Simulation summary

Within r2SCAN+rVV10, Ni2Sb2Te5 (space group P-3m1) is found to have a volume of 25.6 A^3/atom.
Within r²SCAN, VPd3Pt2 (space group Cmmm) is found to have a volume of 14.8 A^3/atom.
Within r²SCAN, Mg2PtGa8 (space group P4/mmm) is found to have a volume of 17.7 A^3/atom.
SnCu2SSe2 (space group Cmc2_1) was studied in HSE06, where its volume equals 22.5 A^3/atom.
Within r²SCAN, Ge7Si9 (space group Pm) is found to have a volume of 21.2 A^3/atom.
Within r²SCAN, Pd9Zr2Ca (space group P4/mmm) is found to have a volume of 16.4 A^3/atom.
Hg4PbS5 (space group I-4m2) was studied in AM05, where its volume equals 27.0 A^3/atom.
HfPt2 (space group I4/mmm) was studied in PET-OMAD-S (machine-learned potential), where its volume equals 16.8 A^3/atom.
PdCaH6 (space group R-3m) was studied in HSE06, where its volume equals 9.2 A^3/atom.
V2MnO4 (space group Fd-3m) was studied in r²SCAN (remark: not the ground state), where its volume equals 10.9 A^3/atom. Experimentally, V2MnO4 (Fd-3m) has a volume of 11.04 Å³/atom (diffraction).
Within HISS, ScBaSiF (space group P4/nmm) is found to have a volume of 25.1 A^3/atom.
Within r²SCAN, CrMnNa2Se4 (space group P2/m) is found to have a volume of 21.1 A^3/atom.